Calculated properties

K₂TlMnBr₆ [P1̄, #2] | hybrid DFT (HSE06) | computed least direct gap: 0.62 eV | computed band gap with spin-orbit coupling: 0.57 eV
Mg₂Cd₂TeSe₃ [C2, #5], Cd vacancy (VCd) | r²SCAN+rVV10 with HSE06 band edges | emission width at 300 K (electron capture at charge -1): 0.36 eV
Sr₃Pt₇Au₂ [C2/m, #12] | r²SCAN+SOC | density of states within about 0.4 eV of the Fermi level: 0.503 states/eV per atom
delafossite silver aluminum oxide [R3̄m, #166] | hybrid DFT (HSE06) | volume: 11.0 Å³ per atom; vs experiment: AgAlO2 (P63/mmc): volume = 11.09 Å³/atom (diffraction)